Calculated properties

Formula	Symmetry	experiment	Functional	Result
Ca5Pd2Au2	Cmce	-	DFT-r2SCAN	ΔE_hull 25 meV atom⁻¹; cohesive energy 3.53 eV per atom; D(E_F) 0.54 per eV per atom; bare electronic specific heat coefficient γ 11.43 mJ/(mol K²); volumetric mass density 5.85 g/cc; formation energy with SOC -0.703 eV per atom
MgIrO4	Pnc2	-	DFT-r2SCAN	ΔE_hull 53 meV atom⁻¹; cohesive energy 4.82 eV per atom; D(E_F) 0.10 per eV per atom; bare electronic specific heat coefficient γ 1.50 mJ/(mol K²); volumetric mass density 7.28 g/cc; formation energy with SOC -1.472 eV per atom
LaNi6Si4	P-6m2	-	DFT-r2SCAN	ΔE_hull 49 meV atom⁻¹; cohesive energy 5.20 eV per atom; D(E_F) 0.54 per eV per atom; bare electronic specific heat coefficient γ 14.1 mJ/(mol K²); volumetric mass density 7.01 g/cc
Ti5MoBi2	I4/mmm	-	DFT-r2SCAN	ΔE_hull 88 meV atom⁻¹; cohesive energy 4.33 eV per atom; D(E_F) 0.91 per eV per atom; bare electronic specific heat coefficient γ 17.20 mJ/(mol K²); volumetric mass density 8.52 g/cc; formation energy with SOC -0.101 eV per atom
Y2RuGa	P4/mmm	-	DFT-r2SCAN	ΔE_hull 83 meV atom⁻¹; cohesive energy 4.83 eV per atom; D(E_F) 0.43 per eV per atom; bare electronic specific heat coefficient γ 4.08 mJ/(mol K²); volumetric mass density 6.87 g/cc
Ag2Zn9Ga	P4/mmm	-	DFT-r2SCAN	ΔE_hull 64 meV atom⁻¹; cohesive energy 1.78 eV per atom; D(E_F) 0.29 per eV per atom; bare electronic specific heat coefficient γ 8.2 mJ/(mol K²); volumetric mass density 8.09 g/cc
CrPd3Pt4	I4/mmm	-	DFT-r2SCAN	ΔE_hull 7 meV atom⁻¹; cohesive energy 4.99 eV per atom; D(E_F) 1.27 per eV per atom; bare electronic specific heat coefficient γ 24.00 mJ/(mol K²); volumetric mass density 16.05 g/cc; formation energy with SOC -0.174 eV per atom
Mg8Zr	I4/mmm	-	DFT-r2SCAN	ΔE_hull 48 meV atom⁻¹; cohesive energy 2.11 eV per atom; D(E_F) 0.55 per eV per atom; bare electronic specific heat coefficient γ 11.61 mJ/(mol K²); volumetric mass density 2.37 g/cc
YbFe2Ge2	I4/mmm	Sommerfeld coefficient = 200 mJ/(mol K²) (from the heat capacity)	DFT-r2SCAN	ΔE_hull 2 meV atom⁻¹; cohesive energy 4.20 eV per atom; D(E_F) 0.94 per eV per atom; bare electronic specific heat coefficient γ 11.15 mJ/(mol K²); volumetric mass density 8.62 g/cc; formation energy with SOC -0.392 eV per atom
SrAg6Ge2	P4/mmm	-	DFT-r2SCAN	ΔE_hull 29 meV atom⁻¹; cohesive energy 3.15 eV per atom; D(E_F) 0.29 per eV per atom; bare electronic specific heat coefficient γ 6.12 mJ/(mol K²); volumetric mass density 8.23 g/cc
PtZnSi	Pnma	-	DFT-r2SCAN	ΔE_hull 37 meV atom⁻¹; cohesive energy 4.43 eV per atom; D(E_F) 0.21 per eV per atom; bare electronic specific heat coefficient γ 1.47 mJ/(mol K²); volumetric mass density 10.76 g/cc; formation energy with SOC -0.474 eV per atom
Sr2CoScPO3	P4/nmm	-	DFT-r2SCAN	ΔE_hull 0.0 meV atom⁻¹; cohesive energy 5.64 eV per atom; D(E_F) 0.11 per eV per atom; bare electronic specific heat coefficient γ 2.08 mJ/(mol K²); volumetric mass density 4.83 g/cc
Y3AsTe2	Immm	-	r2SCAN+rVV10	ΔE_hull 30 meV atom⁻¹; cohesive energy 5.20 eV per atom; D(E_F) 0.41 per eV per atom; bare electronic specific heat coefficient γ 5.76 mJ/(mol K²); volumetric mass density 6.01 g/cc; formation energy with SOC -1.682 eV per atom
VRh5Al4	P4/mmm	-	DFT-r2SCAN	ΔE_hull 19 meV atom⁻¹; cohesive energy 5.63 eV per atom; D(E_F) 0.36 per eV per atom; bare electronic specific heat coefficient γ 8.4 mJ/(mol K²); volumetric mass density 8.39 g/cc
Sc5Ag	Cm	-	DFT-r2SCAN	ΔE_hull 62 meV atom⁻¹; cohesive energy 3.87 eV per atom; D(E_F) 0.70 per eV per atom; bare electronic specific heat coefficient γ 9.90 mJ/(mol K²); volumetric mass density 3.96 g/cc
TaRuIrPt	Pmmm	-	DFT-r2SCAN	ΔE_hull 1 meV atom⁻¹; cohesive energy 7.41 eV per atom; D(E_F) 0.36 per eV per atom; bare electronic specific heat coefficient γ 3.40 mJ/(mol K²); volumetric mass density 18.7 g/cc; formation energy with SOC -0.648 eV per atom
Zr2Cr4Si5	Ibam	-	DFT-r2SCAN	ΔE_hull 18 meV atom⁻¹; cohesive energy 4.91 eV per atom; D(E_F) 0.47 per eV per atom; bare electronic specific heat coefficient γ 12.2 mJ/(mol K²); volumetric mass density 5.70 g/cc
ScGa	Cmcm	-	DFT-r2SCAN	ΔE_hull 0.0 meV atom⁻¹; cohesive energy 4.12 eV per atom; D(E_F) 0.65 per eV per atom; bare electronic specific heat coefficient γ 3.06 mJ/(mol K²); volumetric mass density 4.78 g/cc
Sc3Zr2N4	R-3m	-	DFT-r2SCAN	ΔE_hull 61 meV atom⁻¹; cohesive energy 6.60 eV per atom; D(E_F) 0.32 per eV per atom; bare electronic specific heat coefficient γ 6.84 mJ/(mol K²); volumetric mass density 5.23 g/cc
RhPt2Zn	P4/mmm	-	DFT-r2SCAN	ΔE_hull 40 meV atom⁻¹; cohesive energy 4.87 eV per atom; D(E_F) 0.57 per eV per atom; bare electronic specific heat coefficient γ 5.40 mJ/(mol K²); volumetric mass density 16.05 g/cc; formation energy with SOC -0.288 eV per atom
MnCoNiGe	F-43m	-	DFT-r2SCAN	ΔE_hull 13 meV atom⁻¹; cohesive energy 4.41 eV per atom; D(E_F) 0.25 per eV per atom; bare electronic specific heat coefficient γ 2.32 mJ/(mol K²); volumetric mass density 8.43 g/cc
Rb3Li2YF9	P-3m1	-	DFT-r2SCAN	ΔE_hull 63 meV atom⁻¹; cohesive energy 4.35 eV per atom; D(E_F) 0.25 per eV per atom; bare electronic specific heat coefficient γ 8.8 mJ/(mol K²); volumetric mass density 3.90 g/cc
MgAu14Ge	Amm2	-	DFT-r2SCAN	ΔE_hull 57 meV atom⁻¹; cohesive energy 3.39 eV per atom; D(E_F) 0.33 per eV per atom; bare electronic specific heat coefficient γ 12.3 mJ/(mol K²); volumetric mass density 16.9 g/cc; formation energy with SOC -0.050 eV per atom
Heusler ScCu2Ga	Fm-3m	-	DFT-r2SCAN	ΔE_hull 21 meV atom⁻¹; cohesive energy 4.06 eV per atom; D(E_F) 0.32 per eV per atom; bare electronic specific heat coefficient γ 3.04 mJ/(mol K²); volumetric mass density 6.97 g/cc